Q: What does r2SCAN give for a-Zr₃₁Cu₂₇Mo₂₆N₁₆ (remark: a learned potential made the glass)?
A: The specific heat capacity in the harmonic approximation at 100 K is 0.192 kJ/(kg K), the specific heat capacity in the harmonic approximation at 150 K is 0.248 kJ/(kg K), the specific heat capacity in the harmonic approximation at 200 K is 0.279 kJ/(kg K), the specific heat capacity in the harmonic approximation at 250 K is 0.297 kJ/(kg K), the specific heat capacity in the harmonic approximation at 300 K is 0.309 kJ/(kg K) and the specific heat capacity in the harmonic approximation at 400 K is 0.323 kJ/(kg K).

Q: What does HSE06 give for FrRb2TaTe4 in I-42m?
A: The computed minimum direct band gap is 2.02 eV, the computed band gap in the presence of spin-orbit coupling is 1.89 eV and the computed spin-orbit-corrected direct band-gap energy is 1.89 eV.

Q: What does r2SCAN give for Ca₆Zn₅Ge in #65?
A: The real part of the dielectric function at 633 nm is -6.7 and the imaginary part of the dielectric function at 633 nm is 9.8.

Q: What does r2SCAN give for the (103) surface plane of TaNb₂Mo₃ in #123 (top layer TaNb₂Mo₃, then TaNb₂Mo₃)?
A: The specific surface energy is 2.80 J/m^2.

Q: What does r2SCAN + SOC give for BeSnAsP in Cc (remark: The undoped crystal's own electrons and holes change the coefficient by 10 μV/K or more up to 10¹⁸ per cm³ at 900 K, and the second set's often at heavier doping and lower temperature too. Those values hang on the gap, and on giving electrons and holes the same relaxation time. r2SCAN usually makes a gap too narrow. HSE06 gives these bands a gap of 1.34 eV)?
A: The intrinsic Seebeck coefficient along the direction of highest electrical conductivity at 600 K is 159 μV K⁻¹, the intrinsic Seebeck coefficient along the direction of highest electrical conductivity at 900 K is 70 μV K⁻¹, the undoped Seebeck coefficient along the second-best conducting direction at 600 K is -322 μV K⁻¹, the undoped Seebeck coefficient along the second-best conducting direction at 900 K is -175 μV K⁻¹, the Seebeck coefficient α without doping (third most conductive axis, T = 600 K) is 257 μV K⁻¹ and the Seebeck coefficient α without doping (third most conductive axis, T = 900 K) is 245 μV K⁻¹.

Task: estimate the r2SCAN+U result for VAs₃O₉ in #9.
Answer: bandgap pressure coefficient αP -6.6 meV/GPa, computed band gap volume deformation potential 0.31 eV, computed direct-gap volume deformation potential aV 0.21 eV, logarithmic volume derivative of the magnetic moment 0.03 and bulk modulus of elasticity 47.7 GPa

Task: estimate the a hybrid's calculation of manganese's light (HSE06 ΔSCF on r2SCAN+U's structure, scaled to measurement) result for PbCd₂Cl₆ in #162.
Answer: Eem(Mn²⁺) 1.996 eV

Q: What does r2SCAN with HSE06 band edges give for Sb incorporated on the Sn sublattice in inverse spinel Mg₂SnO₄ in #74 (remark: further charges may be stable)?
A: The number of unpaired electrons per defect of charge +1 is 0.00 and the number of unpaired electrons per defect of charge 0 is 1.